{"formula": "Pd3Tl (D023, I4/mmm, 16 atoms per cell)", "source": "measured", "conventional cell volume [Å³]": 259}
{"formula": "AgI (zincblende, F-43m, 8 atoms per cell, form listed as stable above 146 C)", "source": "measured", "conventional cell volume [Å³]": 274}
{"formula": "UIrSi3 (tetragonal BaNiSn3-type, I4mm, 10 atoms per cell, powder X-ray diffraction)", "source": "measured", "conventional cell volume [Å³]": 173}
{"formula": "V3B4 (Immm, 14 atoms per cell, diffraction)", "source": "measured", "conventional cell volume [Å³]": 119}
{"formula": "GdH18I3O9 (Pmmn, Z = 2, diffraction)", "source": "measured", "conventional cell volume [Å³]": 809}
{"formula": "Ni3Si (β1, AuCu3 type, Pm-3m, Z = 1)", "source": "measured", "conventional cell volume [Å³]": 43}
{"formula": "Nd2Co7B3 (P6/mmm, Z = 2, diffraction)", "source": "measured", "conventional cell volume [Å³]": 291}
{"formula": "V3Ni (cubic, Pm-3n, Z = 2)", "source": "measured", "conventional cell volume [Å³]": 104}
{"formula": "Al2Gd (Cu2Mg type, Fd-3m, 24 atoms per cell)", "source": "measured", "conventional cell volume [Å³]": 494}
{"formula": "K2PtF6 (trigonal, P-3m1, Z = 1)", "source": "measured", "conventional cell volume [Å³]": 133}
{"formula": "Cr2O3 (rhombohedral, R-3c, hexagonal axes, Z = 6)", "source": "measured", "conventional cell volume [Å³]": 290}
{"formula": "NaNO3 (R-3c, hexagonal axes, Z = 6, diffraction)", "source": "measured", "conventional cell volume [Å³]": 375}
{"formula": "ZnH5C5SNO3 (P21/c, Z = 4, 273 K, diffraction)", "source": "measured", "conventional cell volume [Å³]": 738}
{"formula": "KH (Fm-3m, 8 atoms per cell, powder, 300 K)", "source": "measured", "conventional cell volume [Å³]": 186}
{"formula": "RbAlAs2O7 (P-1, Z = 2, diffraction)", "source": "measured", "conventional cell volume [Å³]": 304}
{"formula": "BW2 (I4/mcm, Z = 4, diffraction)", "source": "measured", "conventional cell volume [Å³]": 147}
{"formula": "SrSmCuS3 (Pnma, Z = 4, 298 K, diffraction)", "source": "measured", "conventional cell volume [Å³]": 538}
{"formula": "W (Im-3m, 2 atoms per cell)", "source": "measured", "conventional cell volume [Å³]": 33}
{"formula": "Cu9P4H2O20 (P-1, Z = 1, 297 K, diffraction)", "source": "measured", "conventional cell volume [Å³]": 377}
{"formula": "ThTi2O6 (C2/m, 18 atoms per cell, diffraction)", "source": "measured", "conventional cell volume [Å³]": 231}
{"formula": "HoH3 (P-3c1, 24 atoms per cell, diffraction)", "source": "measured", "conventional cell volume [Å³]": 226}
{"formula": "Sm (rhombohedral, R-3m, hexagonal axes, 9 atoms per cell)", "source": "measured", "conventional cell volume [Å³]": 299}
{"formula": "LiGa2Rh (Fm-3m, Z = 4, single crystal, 295 K, single-crystal X-ray diffraction)", "source": "measured", "conventional cell volume [Å³]": 216}
{"formula": "CsPd2Cl5 (Pnma, Z = 4, diffraction)", "source": "measured", "conventional cell volume [Å³]": 873}
{"formula": "MnCuP (Pnma, Z = 4, X-ray powder diffraction)", "source": "measured", "conventional cell volume [Å³]": 167}
{"formula": "NaCl (Fm-3m, 8 atoms per cell, single crystal, from 2d spacing of (200) planes)", "source": "measured", "conventional cell volume [Å³]": 180}
{"formula": "SrCuN (Pnma, Z = 12, diffraction)", "source": "measured", "conventional cell volume [Å³]": 645}
{"formula": "KAgO (I-4m2, 24 atoms per cell, diffraction)", "source": "measured", "conventional cell volume [Å³]": 533}
{"formula": "C9H5ClN2OS (P-1, 38 atoms per cell, diffraction)", "source": "measured", "conventional cell volume [Å³]": 481}
{"formula": "ErAuAl4Ge2 (R-3m, hexagonal axes, Z = 3)", "source": "measured", "conventional cell volume [Å³]": 471}
{"formula": "Co2MnSi (L2_1 Heusler, Fm-3m, Z = 4, powder X-ray diffraction)", "source": "measured", "conventional cell volume [Å³]": 179}
{"formula": "Rh (fcc, Fm-3m, 4 atoms per cell, 293 K)", "source": "measured", "conventional cell volume [Å³]": 55}